According to lab measurements, BaTi2O5 (Pnma, 32 atoms per cell, diffraction) has a volume of the unit cell of 439.3 Å³.
In the laboratory, C9H5O2 (P-1, Z = 2, 173 K, diffraction) shows a volume of the unit cell of 324.5 Å³.
According to lab measurements, AlPO4 (P3121, Z = 3, diffraction) has a volume of the unit cell of 231.5 Å³.
In the laboratory, Mg2Ge (CaF2 type, Fm-3m, Z = 4, X-ray powder diffraction) shows a volume of the unit cell of 256.8 Å³.
According to lab measurements, CdO (Fm-3m, 8 atoms per cell, diffraction) has a volume of the unit cell of 103.5 Å³.
In the laboratory, ZrH2 (body-centred tetragonal, I4/mmm, Z = 2, powder, X-ray diffraction) shows a volume of the unit cell of 55.17 Å³.
According to lab measurements, EuRe2 (MgZn2 type (C14), P63/mmc, 12 atoms per cell) has a volume of the unit cell of 213.9 Å³.
In the laboratory, LiAlO2 (γ, tetragonal, P41212, Z = 4) shows a volume of the unit cell of 167.4 Å³.
According to lab measurements, EuPAu (P63/mmc, Z = 2, diffraction) has a volume of the unit cell of 133 Å³.
According to lab measurements, Cr2O3 (corundum, R-3c, hexagonal axes, Z = 6, 1343 K) has a volume of the unit cell of 296.2 Å³.
In the laboratory, CoAl2O4 (spinel, Fd-3m, Z = 8, normal spinel) shows a volume of the unit cell of 532.8 Å³.
In the laboratory, As3Pb5ClO9 (P63/m, 36 atoms per cell, diffraction) shows a volume of the unit cell of 753.4 Å³.
In the laboratory, BaNiF4 (Cmc21, 24 atoms per cell, 296 K, diffraction) shows a volume of the unit cell of 350.1 Å³.
According to lab measurements, Na3Sc2B3O9 (R-3c, hexagonal axes, 102 atoms per cell, 293 K, diffraction) has a volume of the unit cell of 1278 Å³.
In the laboratory, GaH12C4NO (P21/c, Z = 4, 153 K, diffraction) shows a volume of the unit cell of 696 Å³.
In the laboratory, HoAgSn (P63mc, Z = 2, Guinier X-ray powder diffraction) shows a volume of the unit cell of 138.3 Å³.
In the laboratory, Ba2Ta15O32 (R-3, hexagonal axes, 147 atoms per cell, diffraction) shows a volume of the unit cell of 1853 Å³.
According to lab measurements, Ca3GeO (Imma, 20 atoms per cell, powder X-ray diffraction) has a volume of the unit cell of 422.9 Å³.
According to lab measurements, Fe (Im-3m, 2 atoms per cell, 298 K, diffraction) has a volume of the unit cell of 23.55 Å³.
According to lab measurements, C8H5FeNO2S (P21/m, Z = 2, 100 K, diffraction) has a volume of the unit cell of 441.9 Å³.
In the laboratory, PtO2 (P-3m1, 3 atoms per cell) shows a volume of the unit cell of 34.46 Å³.
In the laboratory, C12H7Cl3 (Cc, 88 atoms per cell, 173 K, diffraction) shows a volume of the unit cell of 1066 Å³.